DFT results

Formula, Space group, Case, expt., Method, Remark, Result
BiAsTe3, P21/m, -, -, PET-OMAD-S (machine-learned potential), doubtful, "lattice thermal conductivity at 300 K, averaged over x, y and z 0.789 W m⁻¹ K⁻¹; mean phonon thermal conductivity κph at 300 K, excluding phonon-isotope scattering 0.790 W m⁻¹ K⁻¹"
Si-III, -, -, "thermal conductivity = 20 W/(m K) (polycrystal, 300 K, measured total)", PBEsol, "doubtful: two programs disagree under PBEsol; metallic, and in good metals electrons carry most of the heat; the lattice part leaves out scattering by electrons, so may be too high", "lattice thermal conductivity at 300 K, averaged over x, y and z 16.63 W m⁻¹ K⁻¹; mean phonon thermal conductivity κph at 300 K, excluding phonon-isotope scattering 16.90 W m⁻¹ K⁻¹"
half-Heusler ZrPtSn, -, -, -, PET-OMat-S (machine-learned potential), -, "lattice thermal conductivity at 300 K, averaged over x, y and z 13.43 W m⁻¹ K⁻¹; mean phonon thermal conductivity κph at 300 K, excluding phonon-isotope scattering 14.05 W m⁻¹ K⁻¹"
MgZnO2, "R3m, #160", -, -, PET-MAD-S 1.6+D3(BJ) (machine-learned potential), -, "lattice thermal conductivity at 300 K, averaged over x, y and z 46.44 W m⁻¹ K⁻¹; lattice thermal conductivity perpendicular to the c axis at 300 K 52.55 W m⁻¹ K⁻¹; κL along the c axis at 300 K 34.22 W m⁻¹ K⁻¹; mean phonon thermal conductivity κph at 300 K, excluding phonon-isotope scattering 50.81 W m⁻¹ K⁻¹"
2H-ZnSe, -, -, "ZnSe (F-43m): thermal conductivity = 18 W/(m K) (polycrystal, CVD), thermal conductivity = 18 W/(m K) (300 K, CVD material); ZnSe (sphalerite, F-43m): thermal conductivity = 19 W/(m K)", PBEsol, -, "lattice thermal conductivity at 300 K, averaged over x, y and z 16.73 W m⁻¹ K⁻¹; lattice thermal conductivity perpendicular to the c axis at 300 K 16.31 W m⁻¹ K⁻¹; κL along the c axis at 300 K 17.57 W m⁻¹ K⁻¹; mean phonon thermal conductivity κph at 300 K, excluding phonon-isotope scattering 17.47 W m⁻¹ K⁻¹"
HfTiO4, "I4_1/amd, #141", -, -, r2SCAN, -, "lattice thermal conductivity at 300 K, averaged over x, y and z 2.338 W m⁻¹ K⁻¹; lattice thermal conductivity perpendicular to the c axis at 300 K 2.158 W m⁻¹ K⁻¹; κL along the c axis at 300 K 2.697 W m⁻¹ K⁻¹; mean phonon thermal conductivity κph at 300 K, excluding phonon-isotope scattering 2.341 W m⁻¹ K⁻¹"
AlGa3N4, "P-43m, #215", -, -, PBEsol, -, "lattice thermal conductivity at 300 K, averaged over x, y and z 118.2 W m⁻¹ K⁻¹; mean phonon thermal conductivity κph at 300 K, excluding phonon-isotope scattering 130.9 W m⁻¹ K⁻¹"
MgGa2SiN4, "I-42m, #121", -3% (001) biaxial strain, -, PET-MAD-S 1.6 (machine-learned potential), -, "lattice thermal conductivity at 300 K, averaged over x, y and z 103.1 W m⁻¹ K⁻¹; lattice thermal conductivity perpendicular to the c axis at 300 K 105.4 W m⁻¹ K⁻¹; κL along the c axis at 300 K 98.34 W m⁻¹ K⁻¹; mean phonon thermal conductivity κph at 300 K, excluding phonon-isotope scattering 111.7 W m⁻¹ K⁻¹"